Q: What does r²SCAN give for ZrW14Mo (Cmmm)?
A: The computed band gap in the presence of spin-orbit coupling is 0.00 eV.

Task: estimate the GGA-PBEsol result for LaNi2P2 (#139).
Answer: calculated density 7.084 g/cm3, nearest-neighbor distance averaged over all atoms 2.440 Å, lattice parameter along the a axis 3.962 Å, unit-cell parameter c 9.502 Å and mean La-site bond distance (CN = 16) 3.079 Å
Measurements on it find a = 4.014, c = 9.647 Å (room-temperature powder XRD).